DFT results

PBEsol+DMFT gives Co2B in I4/mcm (+1.2% biaxial strain in the (001) plane) an electronic heat capacity coefficient of 31.92 mJ/(mol K²). In the lab, unstrained Co2B (I4/mcm) shows a Sommerfeld coefficient of 13.401 mJ/(mol K²). r²SCAN predicts that Ga$_3$CuTi$_4$ in #123 has an energy above hull (E$_{hull}$) of 39 meV per atom, a cohesive energy of 4.32 eV per atom, a total density of states (TDOS) at E$_F$ of 0.46 per eV per atom, a band value of the electronic specific heat coefficient of 8.64 mJ/(mol K²) and a crystallographic density D$_x$ of 6.36 g/cc. PBEsol+DMFT gives Ti$_4$C$_5$ in #87 an electronic heat capacity coefficient of 7.992 mJ/(mol K²). r²SCAN gives PtYbGe$_2$ in #71 an energy above hull (E$_{hull}$) of 0.0 meV per atom, a cohesive energy of 4.72 eV per atom, a total density of states (TDOS) at E$_F$ of 0.53 per eV per atom, a band value of the electronic specific heat coefficient of 5.00 mJ/(mol K²), a crystallographic density D$_x$ of 11.05 g/cc and a DFT+SOC formation energy of -0.856 eV per atom. PBEsol+DMFT gives W$_2$VSe$_6$ in #162 an electronic heat capacity coefficient of 9.117 mJ/(mol K²). r2SCAN+rVV10 predicts that amorphous Zn54Ge30Mg9Ga7 oxide (remark: a learned potential made the glass) has a phonon entropy at 300 K of 2.51 k_B per atom and a zero point energy E$_{ZP}$ of 67.7 meV per atom. r²SCAN gives Hf3Ru4Ge in Pmmm an energy above hull (E$_{hull}$) of 51 meV per atom, a cohesive energy of 6.75 eV per atom, a total density of states (TDOS) at E$_F$ of 0.09 per eV per atom, a band value of the electronic specific heat coefficient of 1.68 mJ/(mol K²), a crystallographic density D$_x$ of 13.12 g/cc and a DFT+SOC formation energy of -0.735 eV per atom. r2SCAN, harmonic predicts that Zr$_2$Y$_3$N$_4$ in #12 has an upper bound over lower bound of the lowest forbidden phonon frequency range (DFT-r2SCAN, 1 if there is none) of 1.23, a DFT-r2SCAN zero point energy of 54.5 meV per atom and a lattice vibrational entropy (r2SCAN, T = 298 K) of 193.5 J/(mol K). PBEsol+DMFT predicts that MnHf$_3$N in #63 has an electronic heat capacity coefficient of 11.525 mJ/(mol K²). PBEsol+DMFT predicts that Sn$_2$VSe$_6$ in #12 (uniaxially strained by +3% along [010], zero transverse strain) has an electronic heat capacity coefficient of 33.696 mJ/(mol K²). r²SCAN gives Sc2MgGeC in P4/mmm an energy above hull (E$_{hull}$) of 0.0 meV per atom, a cohesive energy of 4.91 eV per atom, a total density of states (TDOS) at E$_F$ of 0.08 per eV per atom, a band value of the electronic specific heat coefficient of 0.95 mJ/(mol K²) and a crystallographic density D$_x$ of 3.90 g/cc. r²SCAN predicts that SnMgCa in #62 has a softest optical mode frequency at q = 0 (negative if unstable) of 66.98 cm⁻¹, an average linear thermal expansion coefficient at 300 K of 15.37 ppm/K, a macroscopic Grüneisen parameter at 300 K of 1.393, a constant-pressure heat capacity (Cp) at 300 K of 72.75 J/(mol K) and an entropy at 298.15 K of 106.41 J/(mol K). r²SCAN gives V$_3$Te in #223 a constant-volume heat capacity at 50 K of 13.6 J/(mol K), a constant-volume heat capacity at 100 K of 47.2 J/(mol K), a constant-volume heat capacity at 200 K of 80.4 J/(mol K), a constant-volume heat capacity at 298 K of 90.4 J/(mol K), a constant-volume heat capacity at 600 K of 97.2 J/(mol K) and a constant-volume heat capacity at 1000 K of 98.8 J/(mol K). r2SCAN+rVV10 gives PdLa$_2$As$_2$ in #194 an energy above hull (E$_{hull}$) of 3 meV per atom, a cohesive energy of 5.38 eV per atom, a total density of states (TDOS) at E$_F$ of 0.13 per eV per atom, a band value of the electronic specific heat coefficient of 1.50 mJ/(mol K²) and a crystallographic density D$_x$ of 7.06 g/cc. r²SCAN gives Pd$_5$Fe in #65 an energy above hull (E$_{hull}$) of 0.0 meV per atom, a cohesive energy of 4.33 eV per atom, a total density of states (TDOS) at E$_F$ of 0.69 per eV per atom, a band value of the electronic specific heat coefficient of 9.78 mJ/(mol K²) and a crystallographic density D$_x$ of 11.16 g/cc. PBEsol+DMFT gives the Bi$_2$Ti$_6$P(10$\bar{1}$0) surface in #189 (thickness t = 12.5 Å) an electronic heat capacity coefficient of 19.350 mJ/(mol K²). r²SCAN gives PbCdYb in #189 a S$_{vib}$(50 K) of 37.2 J/(mol K), a S$_{vib}$(100 K) of 78.9 J/(mol K), a S$_{vib}$(200 K) of 127.8 J/(mol K), a S$_{vib}$(298 K) of 157.2 J/(mol K), a S$_{vib}$(600 K) of 209.1 J/(mol K) and a S$_{vib}$(1000 K) of 247.2 J/(mol K). r²SCAN gives AgPN$_2$ in #122 a S$_{vib}$(50 K) of 7.6 J/(mol K), a S$_{vib}$(100 K) of 22.8 J/(mol K), a S$_{vib}$(200 K) of 50.4 J/(mol K), a S$_{vib}$(298 K) of 73.6 J/(mol K), a S$_{vib}$(600 K) of 127.6 J/(mol K) and a S$_{vib}$(1000 K) of 174.0 J/(mol K). r2SCAN+U predicts that Cr$_2$P$_4$O$_{13}$ in #14 has a S$_{vib}$(50 K) of 11 J/(mol K), a S$_{vib}$(100 K) of 53 J/(mol K), a S$_{vib}$(200 K) of 162 J/(mol K), a S$_{vib}$(298 K) of 264 J/(mol K), a S$_{vib}$(600 K) of 507 J/(mol K) and a S$_{vib}$(1000 K) of 724 J/(mol K). r²SCAN predicts that AlNi$_2$Y$_4$Ge$_4$ in #12 has an energy above hull (E$_{hull}$) of 45 meV per atom, a cohesive energy of 4.92 eV per atom, a total density of states (TDOS) at E$_F$ of 0.32 per eV per atom, a band value of the electronic specific heat coefficient of 8.4 mJ/(mol K²) and a crystallographic density D$_x$ of 6.18 g/cc. r²SCAN gives Co2TaIn in Fm-3m an energy above hull (E$_{hull}$) of 0.0 meV per atom, a cohesive energy of 5.10 eV per atom, a total density of states (TDOS) at E$_F$ of 0.19 per eV per atom, a band value of the electronic specific heat coefficient of 1.84 mJ/(mol K²), a crystallographic density D$_x$ of 11.97 g/cc and a DFT+SOC formation energy of -0.145 eV per atom. r²SCAN predicts that GaPt$_4$Ti$_5$ in #123 has an energy above hull (E$_{hull}$) of 26 meV per atom, a cohesive energy of 5.79 eV per atom, a total density of states (TDOS) at E$_F$ of 0.54 per eV per atom, a band value of the electronic specific heat coefficient of 12.6 mJ/(mol K²), a crystallographic density D$_x$ of 11.71 g/cc and a DFT+SOC formation energy of -0.888 eV per atom. PBEsol+DMFT predicts that IrRh6In in P4/mmm (+3% uniaxial strain along [001], other dimensions held) has an electronic heat capacity coefficient of 19.856 mJ/(mol K²). PBEsol+DMFT predicts that Co$_{10}$MoNb in #148 has an electronic heat capacity coefficient of 95.47 mJ/(mol K²). r²SCAN gives In$_5$IrSr in #123 an energy above hull (E$_{hull}$) of 28 meV per atom, a cohesive energy of 3.39 eV per atom, a total density of states (TDOS) at E$_F$ of 0.30 per eV per atom, a band value of the electronic specific heat coefficient of 4.90 mJ/(mol K²), a crystallographic density D$_x$ of 8.28 g/cc and a DFT+SOC formation energy of -0.402 eV per atom. PBEsol+DMFT gives the TlRuTeO$_6$(11$\bar{2}$0) surface in #149 (thickness t = 10.5 Å) an electronic heat capacity coefficient of 16.983 mJ/(mol K²). r²SCAN gives MgO in #36 an average linear thermal expansion coefficient at 300 K of 4.314 ppm/K, a macroscopic Grüneisen parameter at 300 K of 0.605, a constant-pressure heat capacity (Cp) at 300 K of 35.86 J/(mol K) and an entropy at 298.15 K of 28.70 J/(mol K). Measurements on MgO (Fm-3m) find a linear thermal expansion coefficient of 10.5 10⁻⁶/K (300 K, handbook value) and a standard entropy of 26.94 J/(mol K) (298.15 K). Measurements on MgO (periclase) find a heat capacity of 8.88 cal/(mol K) (298 K, macrocrystalline). Measurements on MgO (phase not stated) find a Grüneisen parameter of 1.54 (thermodynamic gamma). r²SCAN gives ordered Sr$_{0.5}$Ca$_{0.5}$Pd in #123 an energy above hull (E$_{hull}$) of 49 meV per atom, a cohesive energy of 3.61 eV per atom, a total density of states (TDOS) at E$_F$ of 0.34 per eV per atom, a band value of the electronic specific heat coefficient of 1.62 mJ/(mol K²) and a crystallographic density D$_x$ of 6.03 g/cc. r²SCAN gives In$_{12}$MgSr$_3$ in #123 an energy above hull (E$_{hull}$) of 82 meV per atom, a cohesive energy of 2.56 eV per atom, a total density of states (TDOS) at E$_F$ of 0.39 per eV per atom, a band value of the electronic specific heat coefficient of 14.9 mJ/(mol K²) and a crystallographic density D$_x$ of 6.27 g/cc. r²SCAN predicts that AuPd$_2$Sr$_6$ in #162 has an energy above hull (E$_{hull}$) of 24 meV per atom, a cohesive energy of 2.97 eV per atom, a total density of states (TDOS) at E$_F$ of 0.58 per eV per atom, a band value of the electronic specific heat coefficient of 12.24 mJ/(mol K²), a crystallographic density D$_x$ of 4.37 g/cc and a DFT+SOC formation energy of -0.478 eV per atom. r2SCAN+rVV10 predicts that melt-quenched amorphous 69.1HfO$_2$–26.2SiO$_2$–4.7Al$_2$O$_3$ (mol%) (remark: a learned potential made the glass) has a phonon entropy at 300 K of 2.20 k_B per atom and a zero point energy E$_{ZP}$ of 78.5 meV per atom. r²SCAN predicts that Nb$_4$SnC$_2$Bi in #187 has an energy above hull (E$_{hull}$) of 83 meV per atom, a cohesive energy of 6.19 eV per atom, a total density of states (TDOS) at E$_F$ of 0.47 per eV per atom, a band value of the electronic specific heat coefficient of 8.80 mJ/(mol K²), a crystallographic density D$_x$ of 9.18 g/cc and a DFT+SOC formation energy of -0.373 eV per atom.